Simulation summary

When Cl1 Cu7 H1 Mo3 O20 [P1] is calculated with HSE, the calculated minimum direct band gap is 2.86 eV, the mass density is 4.18 g cm⁻³ and the energy above the lowest-energy combination of other phases is 79 meV/atom. We ran HSE on C17H12F12N12 [I-4] and found that its calculated minimum direct band gap is 6.30 eV and its calculated band gap including spin-orbit coupling is 6.28 eV. When Bi4 Mn1 Se7 [Cm] is calculated with HSE, the calculated minimum direct band gap is 1.31 eV. When Hf1 I6 Li2 [R-3] is calculated with HSE, the calculated minimum direct band gap is 3.09 eV, the calculated band gap including spin-orbit coupling is 2.60 eV and the calculated minimum direct band gap with spin-orbit coupling is 2.68 eV. We ran HSE on Am1 C1 Na1 O5 [P6_3/mmc] and found that its calculated minimum direct band gap is 2.45 eV. We ran HSE on BaThSb2 [R-3m] and found that its calculated minimum direct band gap is 0.81 eV and its calculated band gap including spin-orbit coupling is 0.00 eV. We ran HSE on Ba2 Cr1 Np1 S6 [C2/m] and found that its calculated minimum direct band gap is 0.86 eV. When Mg1 N4 Re1 Sc1 [Cmcm] is calculated with HSE, the calculated minimum direct band gap is 2.44 eV and the calculated band gap including spin-orbit coupling is 2.29 eV. We ran GW (G₀W₀@r2SCAN) on Al2 Hg1 Te4 [I-4] and found that its calculated minimum direct band gap is 2.30 eV, its quasiparticle weight at the valence band maximum is 0.77, its renormalisation factor Z at the conduction-band minimum is 0.79, its calculated band gap including spin-orbit coupling is 2.04 eV and its calculated minimum direct band gap with spin-orbit coupling is 2.04 eV. We ran HSE on ordered Zr0.5Ti0.5O2 [P2/c] and found that its calculated minimum direct band gap is 5.15 eV, its calculated band gap including spin-orbit coupling is 4.79 eV, its mass density is 5.35 g cm⁻³ and its energy above the lowest-energy combination of other phases is 20 meV/atom. Experiment gives Zr0.5Ti0.5O2 (alloy, Pbcn) a band gap of 3.65 eV (diffuse reflectance at room temperature). Experiment gives Zr0.5Ti0.5O2 (orthorhombic, Pbcn) a density of 5.15 g/cm³ (theoretical density from unit cell). We ran r²SCAN on Hf1 N4 Zr2 [Pnma] and found that its calculated minimum direct band gap is 1.44 eV. When orthorhombic aluminum molybdate is calculated with HSE, the calculated minimum direct band gap is 5.48 eV, the mass density is 3.39 g cm⁻³ and the energy above the lowest-energy combination of other phases is -56 meV/atom.